[HSE06] CdGaSc [P6̄m2, no. 187]: theoretical E_g = 0.00 eV
[r2SCAN+rVV10 with HSE06 band edges] Ba₂ZnBi₂ (110) [Ibam] covered by NiGe (101) [Pnma] (remark: this method failed a lab check: a barrier's change between two metals on one substrate): n-type Schottky barrier = 0.0514 eV, p-type Schottky barrier = -0.0195 eV
[r2SCAN+rVV10 with HSE06 band edges] SbSe₃Y [P2₁/m, no. 11], point defect V_Se, Wyckoff site 2e at 0.42, 0.25, 0.34, growth conditions giving the lowest defect formation energy (remark: further charges may be stable): defect formation energy at mid-gap = 1.93 eV
[r²SCAN] CuRuY [Cmcm, no. 63]: plasma frequency ω_p = 4.35 eV, RMS Fermi velocity = 4.54 ×10⁵ m/s, figure of merit ρ_0λ = 12.6 ×10⁻¹⁶ Ω m², minimum unscreened plasma frequency = 3.70 eV, ω_p,max = 5.29 eV, ρ × λ (best axis) = 9.03 ×10⁻¹⁶ Ω m²
[HSE06] HfZrO4 [Cmmm], Ti on Zr's site (remark: further charges may be stable): luminescence band width at 300 K for capture of a hole by the defect with charge -1 = 0.75 eV
[r²SCAN] In₅PtSc [P4/mmm, no. 123]: B_0 = 79 GPa
[PET-MAD-S 1.6+D3(BJ) (machine-learned potential)] monoclinic AgCNS, 8 GPa: atomic volume = 14.3 Å³ per atom; vs lab value: AgCNS (C2/c) at ambient pressure: volume = 18.00 Å³/atom (293 K, diffraction)
[r²SCAN] CaLu₂O₄ [Cmcm, no. 63], evaluated at temperature T = 600 K: 50% thermal conductivity accumulation frequency at 100 nm grain size = 88 cm^-1, 90% thermal conductivity accumulation frequency at 100 nm grain size = 253 cm^-1
[r²SCAN] NiPdScZn [F4̄3m, no. 216]: plasma frequency ω_p = 6.30 eV, RMS Fermi velocity = 6.05 ×10⁵ m/s, figure of merit ρ_0λ = 7.71 ×10⁻¹⁶ Ω m²
[r2SCAN+rVV10] Ca2AgSb [P4/mmm]: Re(ε) at 633 nm = -1.5, optical dielectric constant (imaginary part, 633 nm) = 11
[r²SCAN] Br₃PaS [C2/m, no. 12]: r2SCAN-calculated gap in the absence of spin-orbit effects = 1.74 eV
[r2SCAN+rVV10] glassy Si₀.₆₁Al₀.₂₇B₀.₁₂Ox (remark: a learned potential made the glass): Cahill-Pohl minimum thermal conductivity at 300 K = 1.1 W/(m K), Cahill-Pohl minimum thermal conductivity at high temperature = 1.2 W/(m K), longitudinal acoustic (LA) sound velocity v_LA = 5.89 km s⁻¹, transverse sound velocity = 3.46 km s⁻¹
[HSE06+SOC] SrSi2 [P4332], electrons: highest power factor normalised by the relaxation time at 300 K = 17 ×10¹⁰ W/(m K² s), highest power factor normalised by the relaxation time at 600 K = 24 ×10¹⁰ W/(m K² s), highest power factor normalised by the relaxation time at 900 K = 28 ×10¹⁰ W/(m K² s)
[r2SCAN+rVV10] CdCl₆Pt [P3̄1c, no. 163], evaluated at temperature T = 300 K: lattice thermal conductivity = 1.4 W/(m K), lattice thermal conductivity κ_pure of isotopically pure material = 1.4 W/(m K), phonon thermal conductivity for a grain size of 100 nm = 1.1 W/(m K), lattice heat diffusivity = 0.92 mm²/s, constant-volume heat capacity = 1.54 MJ/(m³ K), heat-capacity-weighted anharmonic linewidth-to-frequency ratio in percent = 2.4
[r2SCAN+SOC] CuGe₂P₃ [Cc, no. 9] (remark: The undoped crystal's own electrons and holes change the coefficient by 10 μV/K or more up to 10¹⁸ per cm³ at 300 K, up to 10¹⁹ at 600 K and up to 10²⁰ at 900 K, and the second set's often at heavier doping and lower temperature too. Those values, of which some even have their sign reversed, hang on the gap, and on giving electrons and holes the same relaxation time. r2SCAN usually makes a gap too narrow. HSE06 gives these bands a gap of 0.64 eV): intrinsic Seebeck coefficient at 300 K = -10 uV/K, intrinsic Seebeck coefficient at 600 K = -10 uV/K, intrinsic Seebeck coefficient at 900 K = -16 uV/K
[r2SCAN with HSE06 band edges] BaClO₂Sb [Cmcm, no. 63], point defect S_Cl: acceptor level (0/-) above E_v = 1.25 eV, acceptor level (0/-) below E_c = 2.73 eV